{"compound": "Au2ZrAl", "space_group": "Fm-3m", "method": "DFT (r2SCAN)", "enthalpy of formation [eV per atom]": -0.58}
{"compound": "HgHfSe2", "space_group": "P-3m1", "method": "r2SCAN+rVV10", "bulk modulus K [GPa]": 29}
{"compound": "Pt2Si", "space_group": "I4/mmm", "system": "+1.5% uniaxial strain along [001]", "method": "DFT (LDA)", "computed energy gap [eV]": 0.00}
{"compound": "YSi2TaO8", "space_group": "I-4m2", "method": "PBE0@PBE", "computed energy gap [eV]": 6.04}
{"compound": "WNb2CN2", "space_group": "P-6m2", "method": "DFT (r2SCAN)", "lowest zone-center optical phonon frequency (negative if imaginary) [cm-1]": 131.6}
{"compound": "rock-salt scandium antimonide", "space_group": "Fm-3m", "method": "PET-OMAD-S (machine-learned potential)", "polycrystalline shear modulus in the Voigt-Reuss-Hill approximation [GPa]": 36.36, "modulus of elasticity (Hill average) [GPa]": 92.57, "C11 [GPa]": 166.9, "C12 [GPa]": 18.55, "C44 [GPa]": 21.57}
{"compound": "Na2PdC2", "space_group": "P-3m1", "system": "Ag substituting for Pd, 1 in 6", "method": "rSCAN", "remark": "doubtful", "total spin moment per cell [Bohr magnetons]": 0.000, "maximum spin magnetic moment on a single atom [Bohr magnetons]": 0.000}
{"compound": "B2 RuAl", "space_group": "Pm-3m", "method": "DFT (r2SCAN)", "volume [Å³/atom]": 13.3, "experiment": "volume 13.39 Å³/atom (diffraction)"}
{"compound": "alpha-molybdenum diboride", "space_group": "P6/mmm", "method": "DFT-PBE", "mass per unit volume [g/cm3]": 7.39, "cohesive energy [eV per atom]": 6.56, "density of states at the Fermi energy [per eV per atom]": 0.51, "experiment": "density 7.8 g/cm³ (hexagonal), cohesive energy 6.55 eV per atom (hexagonal, atomization energy from thermochemical data at 298 K)"}
{"compound": "LiAlCl4", "space_group": "Pc", "method": "r2SCAN+rVV10", "E_hull (compound itself excluded from the hull) [meV/atom]": -6}
{"compound": "BeNb2O4", "space_group": "Pmc21", "method": "the learned potential PET-MAD, at its own relaxed structure and not DFT's", "relaxed volume (MLIP only) [Å³/atom]": 10.58, "MLIP formation energy of the MLIP-relaxed structure [eV per atom]": -2.568, "MLIP E_hull (MLIP-relaxed structure) [meV/atom]": 112}
{"compound": "PrCo2In", "space_group": "Pmma", "method": "DFT (r2SCAN)", "remark": "4f moments left out; the magnetic order is undecided", "total magnetic moment per atom [μ_B/atom]": 0.93}
{"compound": "Zr2VCo3", "space_group": "R-3m", "method": "DFT (r2SCAN)", "remark": "the magnetic order is undecided", "total magnetic moment per atom [μ_B/atom]": 0.00}
{"compound": "Li2MgCl4", "space_group": "Imma", "method": "hybrid DFT (HSE06)", "computed energy gap [eV]": 6.82}
{"compound": "Tl2PtF6", "space_group": "Fm-3m", "method": "DFT (r2SCAN)", "mass per unit volume [g/cm3]": 7.57, "E_hull (compound itself excluded from the hull) [meV/atom]": 12, "cohesive energy [eV per atom]": 3.53}
{"compound": "γ-TiCu", "space_group": "P4/nmm", "system": "at 6 GPa", "method": "EAM (force field)", "volume [Å³/atom]": 14.1, "experiment": "TiCu (P4/nmm) at ambient pressure: volume 14.22 Å³/atom (diffraction)"}
{"compound": "Ru4Ir3B3", "space_group": "P63mc", "method": "DFT (r2SCAN)", "mass per unit volume [g/cm3]": 14.45, "E_hull (compound itself excluded from the hull) [meV/atom]": 140, "cohesive energy [eV per atom]": 6.60, "density of states at the Fermi energy [per eV per atom]": 0.99}
{"compound": "zincblende magnesium selenide", "method": "DFT-PBEsol", "volume [Å³/atom]": 26.2}
{"compound": "Na4O(O2)", "space_group": "C2/m", "method": "hybrid DFT (HSE06)", "computed direct gap E_g^dir [eV]": 3.98}
{"compound": "BeB2S4", "space_group": "I-4", "method": "DFT (r2SCAN)", "bulk modulus K [GPa]": 97}
{"compound": "Cs2AuP", "space_group": "Cmcm", "method": "r2SCAN+rVV10", "total magnetic moment per atom [μ_B/atom]": 0.00}
{"compound": "chalcopyrite cadmium germanium arsenide", "method": "DFT-PBEsol", "bulk modulus K [GPa]": 61, "experiment": "bulk modulus 69.7 GPa"}
{"compound": "rock-salt calcium selenide", "system": "+3% strain along the [001] axis, no transverse cell relaxation", "method": "DFT-PBE", "computed direct band gap [eV]": 2.974, "experiment": "unstrained CaSe (Fm-3m): smallest direct gap 4.9 eV (at an unstated temperature)"}
{"compound": "9R lithium metal", "method": "DFT (LDA)", "volume [Å³/atom]": 18.8, "experiment": "volume 21.06 Å³/atom (20 K, diffraction)"}
{"compound": "ZnGa2Se4", "space_group": "I-4", "system": "on the lattice of ZnGa2S4", "method": "DFT-PBEsol", "mean nearest-neighbour (NN) spacing [angstrom]": 2.361, "Se-site bond length averaged over the 3 nearest neighbours [angstrom]": 2.368}
{"compound": "LiScTiO4", "space_group": "P1", "method": "r2SCANh", "volume [Å³/atom]": 10.8}
{"compound": "Ga3AlSb2As2", "space_group": "Pmm2", "system": "under biaxial strain of +3% in the (100) plane", "method": "DFT-PBEsol", "ΔE vs. the undeformed cell [meV/atom]": 16.47, "mean in-plane normal stress in the tension-positive convention [GPa]": 3.325}
{"compound": "Li2Sn3", "space_group": "P4/mmm", "method": "DFT (r2SCAN)", "total magnetic moment per atom [μ_B/atom]": 0.00}
{"compound": "ThCr2Si2-type BaPd2As2", "space_group": "I4/mmm", "method": "DFT (r2SCAN)", "bulk modulus K [GPa]": 72}
{"compound": "half-Heusler HfPdSn", "method": "DFT-PBEsol", "bulk modulus K [GPa]": 138}
{"compound": "ordered TiSi0.5Ge0.5", "space_group": "C2/m", "system": "(100) surface, film thickness 8.7 Å", "method": "DFT (r2SCAN)", "surface energy [J/m²]": 1.07}
{"compound": "LiCa2IO6", "space_group": "R-3", "method": "DFT-PBE", "volume [Å³/atom]": 12.2}